DFT results

With DD-RSH-CAM, we obtain for Sr3W2O9 (R-3m) a theoretical E$_{gap}$ of 5.3 eV. Calculations on BiHg4S2Cl5 (P21) with hybrid DFT (HSE06) yield a theoretical E$_{gap}$ of 3.3 eV. Experiment gives it a band gap of 2.52 eV (powder, diffuse reflectance). With hybrid DFT (HSE06), we obtain for rhombohedral KNbO$_{3}$ (R3m, rhombohedral) a theoretical E$_{gap}$ of 3.6 eV. With DFT (r2SCAN), we obtain for GdYb(PO4)2 (I-4m2) a theoretical E$_{gap}$ of 0.8 eV. Calculations on SrScAgS$_{3}$ (Cmcm, orthorhombic) with hybrid DFT (HSE06) yield a theoretical E$_{gap}$ of 2.3 eV. Calculations on a random solid solution of ScV$_{x}$As$_{1-x}$O$_{4}$ (x = 0.75) (I4$_{1}$/amd, tetragonal) with hybrid DFT (HSE06) yield a theoretical E$_{gap}$ of 4.4 eV. With hybrid DFT (HSE06), we obtain for Ba2GaNbO6 (Fm-3m) a theoretical E$_{gap}$ of 4.8 eV. Calculations on W2AlInS8 (Cm) with hybrid DFT (HSE06) yield a theoretical E$_{gap}$ of 0.8 eV.